Calculated properties

| formula | symmetry | system | method | remark | result | expt. |
|---|---|---|---|---|---|---|
| C$_{6}$H$_{9}$F$_{6}$NdO$_{9}$ | No. 2 | - | r2SCAN+rVV10 | - | bulk/shear modulus ratio 2.31; speed of sound (longitudinal) 3.73 km s⁻¹; transverse wave speed c$_{T}$ 1.95 km s⁻¹; Debye-averaged speed of sound 2.19 km s⁻¹; θ$_{D}$ 300 K; minimum phonon thermal conductivity 0.90 W/m-K | - |
| YScPdPt | No. 38 | - | DFT-r2SCAN | - | Fermi-level DOS projected onto Y 4d orbitals (per eV per Y atom) 0.68; Fermi-level DOS projected onto Sc 3d orbitals (per eV per Sc atom) 0.88; Fermi-level DOS projected onto Pd 4d orbitals (per eV per Pd atom) 0.097; Fermi-level DOS projected onto Pt 5d orbitals (per eV per Pt atom) 0.12 | - |
| Ca3Ge2P4 | P21/c | - | HSE06 + SOC | - | electrical conductivity per relaxation time σ/τ of the undoped material at 900 K 0.0015 ×10¹⁸ per Ω m s | - |
| Ti$_{3}$TaNb$_{4}$ | No. 71 | - | DFT-r2SCAN | - | Ti 3d orbital occupancy per atom 2.8; E$_{F}$-referenced center of mass of the occupied Ti 3d partial DOS -1.21 eV; Ta 5d orbital occupancy per atom 4.0; E$_{F}$-referenced center of mass of the occupied Ta 5d partial DOS -1.58 eV; Nb 4d orbital occupancy per atom 4.4; E$_{F}$-referenced center of mass of the occupied Nb 4d partial DOS -1.65 eV | - |
| Li$_{2}$MnSiSe$_{4}$ | No. 121 | - | DFT-PBEsol | - | mass per unit volume 3.806 g/cc; nearest-neighbor distance averaged over all atoms 2.369 Å; a-axis lattice constant 5.571 Å; average distance from the Li site to its 4 nearest neighbors 2.497 Å | - |
| Cr$_{3}$Si/Si(110) interface, with interfacial Te | - | - | DFT-r2SCAN | - | γ$_{int}$ 1.88 J m⁻² | - |
| ThRhSi$_{3}$ | No. 107 | - | r2SCAN, for the best-conducting or the mean polarisation | above a zero of ε1 at 1.09 eV that is too damped to count | energy of the lowest-lying plasmon mode for the most conducting or the mean polarization 16.97 eV | - |
| ZrTiFeAl3 | R3m | - | PET-OMat-S (machine-learned potential) | without LO-TO splitting | highest optical phonon frequency at Γ 482 1/cm | - |
| MgZrIrGa | No. 216 | - | SG4 | doubtful | mean high-frequency relative permittivity 19.54; long-wavelength refractive index n$_{∞}$ averaged over polarisation directions 4.420 | - |
| Rb$_{4}$LiMn$_{3}$Br$_{12}$ | No. 229 | - | DFT-HSE06 | - | computed spin-resolved band gap (one channel) 4.48 eV | - |
| InGaO$_{3}$(11$\bar{2}$0) (P6$_{3}$/mmc) covered by PbS(100) (Fm$\bar{3}$m) | - | - | r2SCAN+rVV10 | - | work of separation 1.38 J m⁻²; closest atomic contact across the interface 2.42 Å; interface dipole barrier -0.20 eV | - |
| iron diselenide | No. 205 | temperature: 300 | Boltzmann equation in PET-MAD, on a structure that the potential relaxed and DFT didn't | - | average lattice thermal conductivity at 300 K from the Boltzmann transport equation with a machine-learned potential 23.32 W/m-K; MLIP-BTE lattice thermal conductivity κ$_{L}$ in the best-conducting direction at 300 K 23.32 W/m-K; lattice thermal conductivity along the least conductive direction at 300 K (BTE, machine-learned potential) 23.32 W/m-K; κ$_{ph}$ anisotropy ratio (max/min, 300 K, MLFF + BTE) 1.00; directionally averaged lattice thermal conductivity κ$_{L}$ of the isotopically pure crystal at 300 K from the phonon BTE with an ML potential 28.27 W/m-K; average phonon linewidth as a percentage of frequency at 300 K from a BTE calculation with a machine learning potential (MLP) 0.20 % | FeSe2 (Pnnm): thermal conductivity = 7.96 W/(m K) (polycrystal, 99.7% dense, 300 K, less the electrons' part, laser flash) |
| LiIrSe₂ | No. 164 | - | SevenNet-l3i5 (machine-learned potential) | - | elastic stiffness coefficient c$_{44}$ 9.69 GPa; Poisson's ratio (Hill) 0.339; longitudinal wave velocity of the polycrystalline aggregate 3.080 km s⁻¹; transverse sound velocity v$_{t}$ of the polycrystalline aggregate 1.520 km s⁻¹; Debye temperature derived from elastic moduli 190.0 K | - |
| AgAlFBr3 | P1 | - | DFT-PBEsol | - | formation energy per atom -1.37 eV/atom | - |
| Na$_{2}$PuGeSe$_{4}$ | No. 10 | - | r2SCAN+rVV10 shifted to the HSE06 gap | - | long-wavelength limit of the optical refractive index n$_{∞}$ 3.26; optical permittivity ε$_{opt}$ 10.6; refractive index at a wavelength of 589 nm 2.87; long-wavelength birefringence 0.987; birefringence at 589 nm 0.344; lowest photon energy with direct absorption coefficient α$_{dir}$ ≥ 1 μm⁻¹ 0.74 eV | - |
| La$_{2}$Pt$_{6}$Sn | No. 12 | - | DFT-r2SCAN | - | real part of the dielectric function at 633 nm -2.0; imaginary part of the dielectric function at 633 nm 22 | - |